First-principles data

Compound; Symmetry; System; Theory; Remark; ΔEf [eV/atom]; measured
SnGe; F-43m; -; r²SCAN; -; 0.0; -
orthorhombic Mg₃WN₃; Cmcm, No. 63; -; HSE; doubtful: it includes the strain energy of another functional's geometry; -0.6; -
monoclinic MgZrS₃; P2₁/m, No. 11; -; r²SCAN; -; -1.7; -
Ca30FeVO32; P4/mmm; -; r²SCAN+U; -; -3.2; -
monoclinic ZrTi₃Si₄; Cm, No. 8; -; HSE; -; -0.8; -
monoclinic YCo₄In₆; C2, No. 5; -; r²SCAN; -; -0.1; -
Y3PdLiAg; I4/mmm; -; DFT-LDA; doubtful: it includes the strain energy of another functional's geometry; -0.4; -
orthorhombic BaPdIn₂; Cmcm, No. 63; -; r²SCAN; -; -0.6; -
Ti4C2PS; P-6m2; -; r²SCAN; -; -1.3; -
rhombohedral AlSbGa₂Se₄Te₂; R3m, No. 160; 1 + 1 superlattice; r²SCAN+D3(BJ); -; -0.5; -
tetragonal Y₅SbTe₄; I4/m, No. 87; -; r²SCAN+rVV10; -; -1.5; -
tetragonal Al₃Zr; P4/mmm, No. 123; -; GGA-PBEsol; -; -0.2; Al3Zr (I4/mmm): formation enthalpy = -196 kJ/mol (Knudsen effusion)